Calculations on Cs3Ta3O6(BO3)2 (P31m) with DFT (r2SCAN) yield a formation energy of -2.79 eV/atom. Calculations on Mg4Pd2Ag (R-3m) with DFT (r2SCAN) yield a unscreened plasma energy of free electrons of 6.30 eV, a least unscreened plasma energy over polarisations of 5.97 eV, a lowest plasmon of 7.19 eV, a plasmonic quality −ε1/ε2 at 633 nm of 2.0, a sunlight absorbed by an opaque piece of 21 % and a daylight through a 10 nm film of 42 %. When FeCO3 (R-3c) is measured, the bulk modulus is 120 GPa (siderite, 298 K). With HSE06+D3, Reuss's bound, as under hydrostatic pressure, we obtain for siderite (FeCO3) (remark: D3 may have made this false) a bulk modulus of 122 GPa. Calculations on W-site Nb (NbW) in WS2 (P-6m2) (site 1a at 0 0 0, in the growth that favours it most) with r2SCAN+rVV10 with HSE06 band edges (remark: further charges may be stable) yield a formation energy with Fermi level in mid gap of -0.41 eV. Calculations on Cu4Al (P213) (+2% biaxial strain in the (110) plane, other dimensions held) with DFT (r2SCAN) yield a mean distance to the nearest neighbour of 2.476 Å, a shortest distance from Al to its first shell of neighbours of 2.382 Å and a longest distance from Al to its first shell of neighbours of 2.703 Å. Calculations on Pt2ZnGa (P4/mmm) with optB86b-vdW yield a density of 14.96 g/cm³ and a states at Fermi level of 0.222 per eV per atom. Calculations on InCrVCl6 (P312) with r2SCAN+U+rVV10 yield a quadrupole coupling size (Cr) of 0.978 MHz, a highest NQR line (Cr) of 0.489 MHz, a field gradient Vzz (V) of 0.57 ×10²¹ V/m², a field gradient's asymmetry (V) of 0.00, a quadrupole coupling size (V) of 0.720 MHz and a highest NQR line (V) of 0.154 MHz. Calculations on Sc3Mg (P6_3/mmc) with DFT (r2SCAN) yield a wavelength (dip in reflectance) of 630 nm and a reflectance (dip in reflectance) of 48 %. Calculations on Y3CuAu2Cd2In (Amm2) with DFT (r2SCAN) yield a plasma frequency of 3.85 eV, a rms Fermi velocity of 4.25 ×10⁵ m/s, a resistivity times mean free path of 16.4 ×10⁻¹⁶ Ω m², a lowest plasma frequency of 2.91 eV, a highest plasma frequency of 5.24 eV and a resistivity times mean free path along best axis of 8.84 ×10⁻¹⁶ Ω m². Calculations on SrMg(TeO3)2 (Pnma) with DFT (r2SCAN) yield a Debye mean of the sound speeds of 2.16 km/s, a highest sound speed in any direction of 5.45 km/s, a lowest sound speed in any direction of 1.41 km/s, an acoustic impedance of a polycrystal of 16.2 MRayl and a least lattice thermal conductivity at 300 K by Cahill's model of 0.61 W/(m K). Calculations on amorphous H48Si30C17N5 at 2.214 g/cm³ with r2SCAN+rVV10 (remark: a learned potential made the glass) yield a mean Born charge (C) of -2.22 e, a mean Born charge (H) of -0.41 e, a mean Born charge (N) of -2.60 e and a mean Born charge (Si) of 2.37 e. Calculations on Ti2Pt9Zn (P4/mmm) with DFT (r2SCAN) yield a plasma frequency of 3.64 eV, a rms Fermi velocity of 3.72 ×10⁵ m/s, a resistivity times mean free path of 15.5 ×10⁻¹⁶ Ω m², a lowest plasma frequency of 3.58 eV, a highest plasma frequency of 3.67 eV and a resistivity times mean free path along best axis of 14.9 ×10⁻¹⁶ Ω m². With DFT (r2SCAN), we obtain for Cs3Re2SF10 (I4/mmm) a states at Fermi level with spin-orbit coupling of 0.65 per eV per atom. With HSEsol, we obtain for Ti2Pt2Pd (P4/mbm) a density of states within about 0.4 eV of the Fermi level of 0.351 states/eV per atom. In experiments on CdZn3Se4 (alloy, F-43m), the band gap is 2.46 eV (film, 15 K, photoluminescence). Calculations on CdZn3Se4 (P-43m) with hybrid DFT (HSE06) yield a calculated least direct gap of 2.04 eV, a density of 5.28 g/cm³ and an energy above competing phases of 13 meV/atom. Calculations on Ag6Au2Se3S (C2) with DFT (r2SCAN) yield a mean electron effective mass of 0.22 m_e. With PET-OMat-S (machine-learned potential), we obtain for SrCaNb2O6 (Pmn2_1) (+2.25% uniaxial strain along [010]) an energy relative to the unstrained cell of 3.162 meV/atom and a uniaxial stress, positive in tension of 3.459 GPa. With DFT (r2SCAN), we obtain for Sc2TaNbC4 (P2/m) a shear modulus of 182 GPa, a Young's modulus of 435 GPa, a Poisson ratio of 0.20, a density of 7.29 g/cm³, a hydrostatic bulk modulus of 239 GPa and a universal anisotropy index of 0.03. With PET-MAD-S 1.6 (machine-learned potential), we obtain for SnSi3 (P-4m2) (at 0.5 GPa) a lowest optical phonon at the zone centre (negative if imaginary) of 110.3 cm⁻¹. Calculations on 1L-MoSi2N4 supported on Ti3C2Cl2 with r2SCAN+rVV10 yield a unrelaxed work of separation of 0.292 J/m², a spacing of 3.26 Å, a work function of the contact of 4.74 eV and a change of vacuum level on adding the sheet of -0.0137 eV. With DFT (r2SCAN), we obtain for HfTaAlC (P6_3mc) a shear modulus of 128 GPa and a Young's modulus of 309 GPa. With DFT (r2SCAN), we obtain for LaY3B24 (Cmmm) a field gradient Vzz (La) of 0.28 ×10²¹ V/m², a field gradient's asymmetry (La) of 0.30, a quadrupole coupling size (La) of 1.40 MHz and a highest NQR line (La) of 0.297 MHz. Calculations on electron carriers in BiMg2ScO6 (R3) with r2SCAN with spin–orbit coupling yield a highest power factor over relaxation time (with a coefficient of at least 100 microvolt per K, 600 K) of 7.6 ×10¹⁰ W/(m K² s). Calculations on Na2Zn2O3 (P2_1/c) with hybrid DFT (HSE06) yield a calculated band gap of 2.72 eV.